First-principles data

Crystal  Space group  System  Method  Remark  Result  observed
K3Na3VI8  #166  -  r2SCAN + SOC  -  magnetization due to electron spin 0.06 T  -
La6Sb5Te  #12  (10-1)-oriented surface, La6Sb5Te termination above La6Sb5Te  r2SCAN+rVV10  -  γ_surf 0.67 J m-2  -
Li2In2SiS6  #9  -  PBE0  -  computed band-gap energy 4.00 eV  band gap 3.61 eV (powder)
HfO2  Pca21  Mg on Hf's site next to Sr on Hf's site  DFT (r2SCAN)  the host may rearrange around Mg_Hf–Sr_Hf(0)  metastable (0/-1) thermodynamic transition level above the valence band edge 0.78 eV  -
La5ZnTe4  #87  -  r2SCAN+rVV10  -  N(EF) 0.49 per eV per atom  -
cubic ScF3  -  -  DFT (r2SCAN)  -  dimensionless Fröhlich coupling strength for electrons 7.23; hole Fröhlich coupling constant 10.9; effective longitudinal optical phonon frequency 67 meV  -
Ga2V3O8  C2/c  -  r2SCAN+U  -  μ0M 0.083 T  -
PdCuAl3  Cmc21  -  DFT (r2SCAN)  -  width of the hyperbolic region 0.00 eV; mean imaginary dielectric constant ε₂ due to interband transitions at wavelengths of 800 to 2500 nm 53  -